First-principles data

| compound | symmetry | system | theory | result | experimental value |
|---|---|---|---|---|---|
| ScHfPt | Fddd | - | DFT-PBE | computed band gap 0.00 eV | - |
| GaGe14VO32 | Cm | - | r²SCAN+rVV10 | density 6.12 g/cm³; energy above competing phases 20 meV/atom; cohesive energy 5.19 eV/atom | - |
| Ti2O4·3H2O | C2 | - | r²SCAN+rVV10 | density 2.89 g/cm³; energy above competing phases 30 meV/atom; cohesive energy 4.88 eV/atom | - |
| SrGa2Se4 | I422 | - | r²SCAN, of the electrons alone, at long wavelengths | birefringence 0.321; refractive index 2.427 | - |
| boron arsenate (BAsO4) | I-4 | at the lattice parameters of BPO4 | DFT (LDA) | mean electron effective mass 0.64 m_e | - |
| NaBe4P3 | R-3m | - | r²SCAN+rVV10 | static dielectric constant 15.3 | - |
| rock salt tantalum carbide | - | uniaxial [001] strain of +1.2% | DFT-PBEsol | resistivity times mean free path, ρλ (in the basal plane) 7.004 10⁻¹⁶ Ω m²; resistivity times mean free path, ρλ (along c) 7.043 10⁻¹⁶ Ω m²; energy relative to the unstrained cell 2.881 meV/atom; uniaxial stress, positive in tension 7.510 GPa | - |
| Hf2RuAl3 | R-3m | - | DFT-PBE | computed band gap 0.00 eV | - |
| scandium fluoride (ScF3) | R-3c | - | DFT-r2SCAN | density 2.64 g/cm³; cohesive energy 5.92 eV/atom | density 2.62 g/cm³; ScF3 (Pm-3m): cohesive energy 5.86 eV per atom (heats of formation) |
| Ti2MoHg | Fm-3m | - | r²SCAN+rVV10 | net magnetic moment 0.00 μB/atom | - |
| La7Sb3As6 | Fm-3m | - | DFT-r2SCAN | density 6.01 g/cm³; energy above competing phases 152 meV/atom; cohesive energy 4.70 eV/atom | - |
| (010) PtPdGe2 surface | Pmc21 | thickness t = 6.2 Å | PET-OMAD-S (machine-learned potential) | surface energy 1.72 J/m2 | - |
| thallium indium disulfide (TlInS2) | I-4m2 | - | DFT-r2SCAN | density 6.04 g/cm³; cohesive energy 3.27 eV/atom | - |
| Mg4AgAu3 | Im-3m | - | DFT-PBEsol | formation energy -0.52 eV/atom | - |
| manganese monoboride (MnB) | Cmcm | - | DFT-r2SCAN | net magnetic moment 1.04 μB/atom | saturation moment per atom 0.77 μB (10 K, vibrating-sample magnetometry) |
| Zr2PtN | Cmcm | - | DFT-r2SCAN | formation energy -1.46 eV/atom | - |
| ZrSe | P63/mmc | nonmagnetic calculation | DFT-r2SCAN | density 6.94 g/cm³; cohesive energy 5.41 eV/atom; states at Fermi level 0.30 per eV per atom | - |
| WNbAlC | P-6m2 | - | DFT (LDA) | density of states within about 0.2 eV of the Fermi level 0.379 states/eV per atom | - |
| HfZr2N3 | I4/mmm | - | DFT-r2SCAN | density 9.36 g/cm³; cohesive energy 7.28 eV/atom; states at Fermi level 0.31 per eV per atom | - |
| LiCa2Zn2P3 | P63/mmc | - | DFT-r2SCAN | mean electron effective mass 0.22 m_e | - |
| CsAg2F7 | Cmce | - | DFT-HSE06 | computed least direct gap 2.93 eV | - |
| CsCl-type rubidium iodide | - | - | DFT-PBEsol | shear modulus (Hill average) 7.83 GPa; Young's modulus (Hill average) 19.74 GPa; elastic constant C11 30.08 GPa; elastic constant C12 5.62 GPa; elastic constant C44 5.76 GPa; highest zone-centre vibration of the computed cell 65.87 cm⁻¹ | RbI (Fm-3m): shear modulus 5 GPa, Young's modulus 13 GPa (polycrystal, 298 K) |
| WVN | R3m | - | DFT-PBEsol | volume 11.1 Å³/atom | - |
| NaScO2 | P63/mmc | - | DFT-r2SCAN | hole self-trapping energy 0.34 eV; depth of the self-trapped hole's level 1.31 eV | - |
| Sr2ZnN2 | I4/mmm | at 10 gigapascals | DFT-PBEsol | lowest optical phonon at the zone centre (negative if imaginary) 104.0 cm⁻¹; mean lattice thermal conductivity at 300 K 13.66 W/(m K); lattice thermal conductivity across the c axis at 300 K 12.05 W/(m K); lattice thermal conductivity along the c axis at 300 K 16.88 W/(m K); mean lattice thermal conductivity at 300 K with a single isotope of each element 14.29 W/(m K) | - |
| CeCu2Ge2 | I4/mmm | - | DFT-PBE | volume 17.7 Å³/atom | - |
| Mg5Tl2 | Ibam | - | DFT-r2SCAN | net magnetic moment 0.00 μB/atom | - |
| HfZr3N4 | P-6m2 | - | DFT-r2SCAN | density of states within about 0.2 eV of the Fermi level 0.268 states/eV per atom; shear modulus (Hill average) 160.5 GPa; Young's modulus (Hill average) 400.3 GPa; elastic constant C11 514.4 GPa; elastic constant C12 146.1 GPa; elastic constant C13 124.1 GPa | - |
| LiRaF3 | Pm-3m | temperature: 300 | DFT-r2SCAN | share of the heat-carrying phonons' scattering that is by four-phonon collisions at 300 K by the Boltzmann equation in r2SCAN 10 %; free path beyond which half of the heat is carried at 300 K by the Boltzmann equation in r2SCAN 12.1 nm | - |
| chromium(III) sulfide (Cr2S3) | R-3c | - | DFT-HSE06 | computed least direct gap 1.60 eV | Cr2S3 (R-3): band gap 0.98 eV (powder, UV-Vis absorption) |
| CuAl2-type iron digermanide | - | - | DFT-PBEsol | density 8.11 g/cm³; states at Fermi level 0.32 per eV per atom | density 7.7 g/cm³ (tetragonal) |
| Li2MgHgB2 | P3m1 | - | DFT-r2SCAN | formation energy -0.15 eV/atom | - |